First-principles data

Formula; Space group; Case; measured; Functional; Remark; Calculated E_g [eV]
Cs3Ag2F6; C2/c; -; -; DFT-HSE06; -; 2.32
tetragonal NiPt5Sb; P4/mmm, No. 123; -; -; rSCAN; -; 0.00
Mg3Pd4Pt3P2; Cmmm; -; -; DFT-HSE06; -; 0.00
orthorhombic Al4Ru6WTi; Pmma, No. 51; 2/2 superlattice; -; DFT-PBEsol; -; 0.00
beta-GaS; P6_3/mmc, No. 194; -; band gap = 2.59 eV (beta polytype, hexagonal, 77 K); G0W0 with spin-orbit coupling; -; 2.83
Eu2PI; R-3m; -; -; DFT-HSE06; doubtful; 0.38
tetragonal Cu8Li; I4/mmm, No. 139; -; -; DFT-r2SCAN; -; 0.00
tetragonal SnTl4Te3; I4/mcm, No. 140; -; -; DFT-HSE06; -; 0.22
tetragonal ZrPb2O2Se2; I4/mmm, No. 139; +3% axial strain along [110] at fixed cross-section; -; DFT-HSE06; -; 1.82
tetragonal CdAg2GeS4; I-4, No. 82; (001)-plane biaxial strain: +2.25%; unstrained CdAg2GeS4 (orthorhombic, Pna2_1, Pna21): band gap = 2.32 eV; DFT-PBEsol; -; 0.67
orthorhombic Au6Pd6La; Immm, No. 71; -; -; DFT-r2SCAN; -; 0.00
cubic PuCs2Br6; Fm-3m, No. 225; -; -; DFT-HSE06; -; 2.36
rhombohedral Ag3CaF12; R-3c, No. 167; -; -; DFT-HSE06; -; 0.00
Zn2Hg2SSeTe2; Fmm2; -; -; DFT-r2SCAN; -; 0.21
zinc-blende HgSe; F-43m; -1% biaxial strain in the (110) plane; unstrained HgSe (F-43m): band gap = 0.0 eV (zero-gap material); TPSSh; -; 0.21
KV3F9; Amm2; -; -; DFT-HSE06; -; 0.00
K4Cd4As2BiSb; I4mm; -; -; DFT-PBEsol; doubtful: the gap is so narrow that the bands may be crossed or inverted; 0.01
Mo2Ag2Cu; I4mm; +1.6% uniaxial strain along [001]; -; DFT (LDA); -; 0.00
hexagonal Ni3Rh; P6_3/mmc, No. 194; -; -; PBEsol+DMFT; -; 0.00
orthorhombic Pd3Ba6O; Cmc2_1, No. 36; -; -; DFT-r2SCAN; -; 0.00
monoclinic ordered Hf0.5Zr0.5STe; P2/m, No. 10; 2D sheet, 2-layer; -; HISS+SOC; -; 0.00
FeTaTe3; P21/m; spins ferromagnetic; -; HSE06+D3(BJ); -; 0.00
rhombohedral ScZn2SbO6; R3, No. 146; -; -; DD-r²SCANH with spin-orbit coupling; -; 5.57
tetragonal Be6SiO8; I-42m, No. 121; -; -; DFT-HSE06; -; 8.51
trigonal TlCaO6I; P312, No. 149; with the lattice vectors of BaTlO6I; -; DFT-r2SCAN; -; 1.84
V4MnFe2; Cmmm; -; -; DFT-r2SCAN; -; 0.00
monoclinic Al2Cu2Rh; Cm, No. 8; -; -; DFT-HSE06; -; 0.00
CaBi7Cu7TcO8Se8; Pm; -; -; DFT-HSE06; -; 0.88
monoclinic SnHf2O5; P2_1/c, No. 14; -; -; DFT-HSE06; -; 3.14
chalcostibite CuSbS2; Pnma; -; band gap = 1.5 eV (direct, p-type); DFT-HSE06; -; 1.64
trigonal CrMg2BaH8; P-3m1, No. 164; -; -; DFT-HSE06; -; 1.24
ZrVTe4; C2/m; -; -; DFT-HSE06; -; 0.00